Simulation summary

SnLiBr3 [Cmc21]; r²SCAN+rVV10; cell volume per atom: 31.2 Å3/atom
Ru3Y2Si5 [P4/mnc]; r2SCAN; cell volume per atom: 16.1 Å3/atom
ordered W0.5Mo0.5Cr [P4/mmm]; r2SCAN; cell volume per atom: 13.6 Å3/atom
AlCu3Ni2 [Cmmm]; r2SCAN; cell volume per atom: 11.3 Å3/atom
aluminum (Al) [P-62m]; r2SCAN; cell volume per atom: 16.2 Å3/atom; vs expt.: Al (Fm-3m): volume = 16.60 Å³/atom (diffraction)
ZrMg22Nd6 [R3m], without spin polarization; r2SCAN; cell volume per atom: 25.9 Å3/atom
SnBa2S4 [Ama2]; r²SCAN+rVV10; cell volume per atom: 29.9 Å3/atom; vs expt.: SnBa2S4 (Pna21): volume = 29.54 Å³/atom (diffraction)
K2GeAs2 [Ibam]; HSE06; cell volume per atom: 31.2 Å3/atom; vs expt.: volume = 30.58 Å³/atom (diffraction)
Y3Au2Zn [P4/mmm]; r2SCAN; cell volume per atom: 22.9 Å3/atom
Sn2InPd3 [Cmcm]; r2SCAN; cell volume per atom: 20.1 Å3/atom
MgPoB2O6 [R-3]; r2SCAN; cell volume per atom: 10.6 Å3/atom
ZnFe6Sc12 [Im-3]; r2SCAN; cell volume per atom: 19.4 Å3/atom
Ge4SSeTe2 [R3m], at 6 GPa; HISS; cell volume per atom: 22.0 Å3/atom
ordered Mg0.25Hg0.75Se0.5Te0.5 [Cmm2]; PBEsol; cell volume per atom: 31.1 Å3/atom
Hf2Pt2TlSb [I-42d]; PBEsol; cell volume per atom: 21.2 Å3/atom
GaFe2YSr2O7 [Cc]; r²SCAN+U; cell volume per atom: 13.9 Å3/atom